Simulation summary

Al3C (space group R-3m) | HSE06 (remark: doubtful: it includes the strain energy of another functional's geometry) | energy of formation: -0.02 eV/atom
IrRuScY (space group #216) | r2SCAN | electrons per atom (filled shells, Y 4d): 2.2 | band centre from the Fermi level (filled shells, Y 4d): -2.43 eV | electrons per atom (filled shells, Sc 3d): 1.7 | band centre from the Fermi level (filled shells, Sc 3d): -2.03 eV | electrons per atom (filled shells, Ru 4d): 7.5 | band centre from the Fermi level (filled shells, Ru 4d): -1.63 eV
ZnGaInO4 (space group #160), +1.5% shear strain between [0001] and [11-20] | PBEsol | computed smallest direct gap: 1.207 eV; vs experiment: unstrained ZnGaInO4 (R-3m): band gap = 3.27 eV (powder, optical gap)
Fe3Al2Si4 (space group Cmcm) | r2SCAN | compliances at 0 K (S11): 3.18 1/TPa | compliances at 0 K (S22): 3.39 1/TPa | compliances at 0 K (S33): 2.99 1/TPa | compliances at 0 K (S12): -1.10 1/TPa | compliances at 0 K (S13): -0.68 1/TPa | compliances at 0 K (S23): -0.28 1/TPa
CuCs2Cl4 (space group #62) | r²SCAN0 | computed band gap: 3.94 eV
TiMgRbBr6 (space group #15) | r²SCAN+U+rVV10 | energy of formation: -1.64 eV/atom
BiBaBS4 (space group #12), holes | r²SCAN+SOC | Seebeck coefficient at 300 K (doping 1e+18 per cm³): 536 μV/K | Seebeck coefficient at 300 K (doping 1e+19 per cm³): 339 μV/K | Seebeck coefficient at 300 K (doping 1e+20 per cm³): 160 μV/K | Seebeck coefficient at 300 K (doping 1e+21 per cm³): 44 μV/K
GdCo2CmO6 (space group #26) | r²SCAN+U shifted to the HSE06 gap | computed onset above band gap: 0.28 eV | onset of direct absorption at 10 per μm: 3.36 eV | direct absorption at 589 nm: 0.00 per μm | efficiency of an ideal solar cell 0.5 μm thick by direct absorption: 6.3 %
Zr5La (space group #187) | r2SCAN | nearest neighbours (Zr–Zr): 3.14 Å | nearest neighbours (La–La): 3.29 Å
β-V2Zn2O7 (space group #12), +3.6% shear strain between [010] and [100] | HSE06 (remark: doubtful: the cells may differ in a second way, such as a distortion that only some of them made, so their differences needn't come from the stated change) | mean electron mass: 1.48 m_e
MgGeP2 (space group #115), at 300 K | r2SCAN | cubic forces at classical thermal displacements percent of harmonic: 17 | four phonon percent of heat carrying phonons scattering: 8 | tunnelling percent of conductivity: 0.00
MgCu2GeSe2S2 (space group #5) | r2SCAN | bulk modulus: 70 GPa
C10H9Cl2N3O5 (space group P-1) | r²SCAN+rVV10 | mean Bader basin volume (C): 8.0 Å³ | mean Bader basin volume (H): 3.2 Å³ | mean Bader basin volume (O): 16.5 Å³ | mean Bader basin volume (N): 14.2 Å³ | mean Bader basin volume (Cl): 27.5 Å³
Ta6Ti2O11 (space group #164) | r²SCAN+U | density: 9.72 g/cm³ | energy above competing phases: 86 meV/atom | states at Fermi level: 0.14 per eV per atom
CuAu-ordered InCuS2 | r2SCAN | volume: 21.2 Å³/atom; vs experiment: InCuS2 (I-42d): volume = 21.22 Å³/atom (diffraction)
Mg3Ni2Sn3 (space group Cmcm) | r2SCAN | mean Bader basin volume (Mg): 7.1 Å³ | mean Bader basin volume (Ni): 21.2 Å³ | mean Bader basin volume (Sn): 31.0 Å³
GeS (space group #136) | r2SCAN | energy of formation: -0.16 eV/atom; vs experiment: GeS (Pnma): formation enthalpy = -69 kJ/mol (298 K)
NiHf(BO3)2 (space group C2/c), neutral O vacancy, O-rich | r²SCAN+U | defect formation energy: 6.23 eV
MoGaLi2F8 (space group #65) | r²SCAN+U shifted to the HSE06 gap | refractive index at long wavelengths: 1.53 | electronic permittivity: 2.34 | refractive index at 589 nm: 1.54 | birefringence at long wavelengths: 0.047 | birefringence at 589 nm: 0.050 | Abbe number: 68
TaSiTe (space group #129), 2D slab, 2 layers | HSE06+D3(BJ) | work function: 4.27 eV
Ti3Te5 (space group #2) | r²SCAN+rVV10 | states at the Fermi level: 0.48 per eV per atom
PbFe2(AsO4)2(OH)2 (space group C2/m) | r²SCAN+U | energy above hull: 6 meV/atom | density: 5.30 g/cm³ | formation energy with spin-orbit coupling: -1.465 eV/atom; vs experiment: PbFe2(AsO4)2(OH)2 (carminite, Cccm): density = 5.22 g/cm³
NiEr2BaO5 (space group #71) | r²SCAN+U shifted to the HSE06 gap (remark: 4f levels left out) | onset of direct absorption at 1 per μm: 4.59 eV | computed onset above band gap: 0.92 eV | onset of direct absorption at 10 per μm: 5.06 eV | direct absorption at 589 nm: 0.00 per μm | efficiency of an ideal solar cell 0.5 μm thick by direct absorption: 0.0 %
(1 0 0) Ir2ScY surface (space group #123), YSc-terminated, with 2 Ir beneath | r2SCAN | work function: 3.54 eV
ZrNbAlC (space group P63mc) | r2SCAN | volume: 15.8 Å³/atom
Cr2CoP3 (space group Pm) | r2SCAN | log moment slope with log volume: 2.94 | hydrostatic bulk modulus: 122 GPa
NpRhLi2O6 (space group #14) | HSE06 | computed band gap: 1.19 eV
In2ScKBr6 (space group #148) | r²SCAN+rVV10 shifted to the HSE06 gap | refractive index at long wavelengths: 2.00 | electronic permittivity: 4.02 | refractive index at 589 nm: 2.10 | birefringence at long wavelengths: 0.009 | birefringence at 589 nm: 0.011 | Abbe number: 14
K3B6O10Cl (space group R3m), at 600 K | r2SCAN | median speed (heat carriers): 2.3 km/s
HgTeSe2, S_Se in a sheet, 1 in 24 | HSE12 | electron affinity: 3.60 eV
C10H12O4 (space group #2) | r²SCAN+rVV10 | elastic constant (C44): 3.7 GPa | elastic constant (C55): 23.9 GPa | elastic constant (C66): 5.5 GPa | elastic constant (C14): 0.1 GPa | elastic constant (C15): -16.4 GPa | elastic constant (C16): 0.9 GPa
Zn2SrO3 (space group #71) | r2SCAN | shear modulus: 60.6 GPa | Young's modulus: 158 GPa | Poisson ratio: 0.30 | density: 5.99 g/cm³ | hydrostatic bulk modulus: 132 GPa | universal anisotropy index: 0.45